Computed values

Formula & Symmetry & System & Method & Remark & Result & measured \\
\hline
Ti2Pt9Sb & P4/mmm & - & r²SCAN & - & ρλ figure of merit along the worst transport axis 43.0 ×10⁻¹⁶ Ω m² & - \\
NiCrSe$_4$ & No. 10 & - & r2SCAN+rVV10 & - & magnitude of e²qQ/h at the Cr site 3.55 MHz; highest-frequency Cr NQR line 1.78 MHz & - \\
Ca$_5$NbO$_6$ & No. 12 & - & GGA-PBEsol & - & N(E) within ~0.4 eV of E$_F$ 0.473 states/eV per atom & - \\
Ba$_3$AlS$_4$Br & No. 62 & - & r2SCAN+rVV10 & - & dE_g/dP 16.8 meV/GPa; computed hydrostatic deformation potential of the gap (dE_g/dlnV) -0.75 eV; computed hydrostatic deformation potential of the lowest direct gap (dE/d ln V) -0.96 eV; bulk modulus B 44.8 GPa & - \\
BaZnIn$_3$ & No. 119 & - & GGA-PBEsol & - & unit-cell parameter a 4.770 Å; length of lattice vector c 11.87 Å; density ρ 6.726 g/cm^3; average nearest-neighbor distance 3.003 Å & - \\
Ta$_3$Fe/a-ZrO$_2$ gate stack & - & - & r2SCAN with HSE06 band edges & a learned potential made the glass; doubtful & φ$_{Bp}$ 4.009 eV & - \\
YRu$_4$B$_4$ & No. 86 & - & r²SCAN & - & shear modulus 88.6 GPa; elastic modulus (E) 237 GPa; Poisson's coefficient ν 0.34; density ρ 8.06 g/cm^3; bulk modulus B 244 GPa; elastic anisotropy (universal index) 0.68 & - \\
CaLa$_3$ & No. 123 & - & r²SCAN & - & Fermi-level density of states 1.19 per eV per atom & - \\
ordered In$_{0.25}$Ga$_{0.25}$Al$_{0.5}$Sb & I$\bar{4}$, no. 82 & temperature: 900, bands: hse06, carriers: electrons, doping: 19 & perturbation theory (r2SCAN) & - & optical dielectric constant (AMSET input) 12.1 & - \\
R-3c PrAlO$_3$(10-14) with a Cmcm La$_3$TaO$_7$(001) overlayer & - & - & r2SCAN+rVV10 & - & work of separation 1.80 J/m^2; shortest interatomic distance across the interface 1.86 Å; interface dipole -0.02 eV & - \\
monoclinic CaSiF6·2H2O & P21/c & - & r²SCAN & - & compression modulus 44 GPa & - \\
Sc$_3$AlO$_6$ & No. 148 & positive charge carriers (holes) & HSE06 with spin–orbit coupling & - & (S²σ/τ)_max at T = 300 K 24 ×10¹⁰ W/(m K² s); (S²σ/τ)_max at T = 600 K 29 ×10¹⁰ W/(m K² s); (S²σ/τ)_max at T = 900 K 31 ×10¹⁰ W/(m K² s) & - \\
CaMg$_4$S$_5$ & No. 12 & - & r²SCAN & - & electron DOS mass m$_{de}$ 0.69 mₑ; N$_C$ (300 K) 1.4e+19 cm⁻³; energy difference between the first and second conduction bands 0.13 eV; hole effective mass 1.1 mₑ; hole DOS effective mass 2.0 mₑ; 300 K effective density of valence-band states N$_V$ 7.3e+19 cm⁻³ & - \\
melt-quenched amorphous Si$_{26.8}$Al$_{8.5}$O$_{61.5}$N$_{3.2}$ & - & - & r2SCAN+rVV10 & a learned potential made the glass & electronic dielectric constant 2.32; static dielectric constant κ 4.68 & - \\
Sr$_3$In & No. 71 & - & r²SCAN & - & magnetic moment per atom 0.33 Bohr magnetons per atom & - \\
LuCuCoP$_2$ & No. 119 & - & MACE-MPA-0 (machine-learned potential) & - & softest optical mode frequency at q = 0 (negative if unstable) 99.13 cm-1 & - \\
MoNi$_5$Pt$_6$ & No. 65 & - & r²SCAN & - & V$_{zz}$(Mo) 2.47 ×10²¹ V/m²; magnitude of e²qQ/h at the Mo site 1.32 MHz; highest-frequency Mo NQR line 0.385 MHz & - \\
NaUO4 & R-3m & - & r²SCAN & - & unit-cell parameter a 3.978 Å; length of lattice vector c 17.51 Å; density ρ 6.747 g/cm^3; average nearest-neighbor distance 2.115 Å; distance from oxygen to the closest atom in its first coordination shell 1.854 Å; d$_{max}$ from O to its first coordination shell 2.302 Å & a = 3.954, c = 17.66 Å (diffraction) \\
Sr3Ta2O7 & I4/mmm & - & r²SCAN & - & ΔH$_f$ -3.10 eV per atom & - \\
melt-quenched amorphous SiC$_{0.667}$ (2.417 g/cm3) & - & - & r2SCAN+rVV10 & a learned potential made the glass & elastic modulus (E) 171.392 GPa; average bond length 2.016 Å; energy of formation ΔE$_f$ 0.293 eV per atom; hydrostatic pressure P -7.686 GPa & - \\
SrNi$_2$Si & No. 59 & - & r²SCAN & metallic, and in good metals electrons carry most of the heat & electronic contribution to the thermal conductivity at 300 K (Wiedemann–Franz law) 70 W/m-K; Pugh's ratio B/G 2.43; v$_l$ 4.79 km/s; transverse speed of sound 2.47 km/s; mean acoustic wave velocity 2.76 km/s; Debye temperature 312 K; minimum lattice thermal conductivity 0.78 W/m-K & - \\
In0.3125Al0.6875N/Al0.8125Ga0.1875N on GaN(0001) & - & - & HSE06 with spin–orbit coupling & - & conduction band discontinuity ΔE$_c$ (positive if higher in Al$_{0.8125}$Ga$_{0.1875}$N) 1.266 eV; computed energy gap of In$_{0.3125}$Al$_{0.6875}$N 2.908 eV; computed energy gap of Al$_{0.8125}$Ga$_{0.1875}$N 4.669 eV & - \\
HfTi$_2$Ni$_3$PdAs$_4$ & No. 6 & - & HSE06 with spin–orbit coupling & - & ratio of electrical conductivity to relaxation time at 300 K without doping 18 ×10¹⁸ per Ω m s; ratio of electrical conductivity to relaxation time at 600 K without doping 20 ×10¹⁸ per Ω m s; ratio of electrical conductivity to relaxation time at 900 K without doping 23 ×10¹⁸ per Ω m s & - \\
marcasite-type CrSb$_2$ & - & - & HSE06 & - & μ$_{spin}$(Cr) 3.45 Bohr magnetons & ordered moment = 1.94 μB (marcasite, for Cr, neutron diffraction) \\